Computed values

Compound	Symmetry	Functional	Remark	Volume [Å³ per atom]	experiment
ordered NaBr$_{0.25}$Cl$_{0.75}$	Amm2, orthorhombic	DFT-r2SCAN	-	31.9	-
LaNiRuGa$_2$ intermetallic	I$\bar{4}$m2, tetragonal	DFT-r2SCAN	-	18.2	-
MgIr3B2	P6/mmm	DFT-r2SCAN	-	12.8	-
GeSb$_4$Se$_4$	P$\bar{3}$m1, trigonal	r2SCAN+rVV10	-	27.2	-
indium fluoride InF$_3$	R$\bar{3}$c, rhombohedral	DFT-PBEsol	doubtful: the pseudopotential, basis or grid may have caused an error	14.9	volume 15.19 Å³/atom (diffraction)
Ti$_4$SiN$_3$	P6$_3$/mmc, hexagonal	DFT-r2SCAN	-	10.9	-
La3Rh2Ga2	Pbcm	DFT-r2SCAN	-	23.5	-
TiVTa2C4	P2/m	r2SCAN+D3(BJ)+SOC	-	10.2	-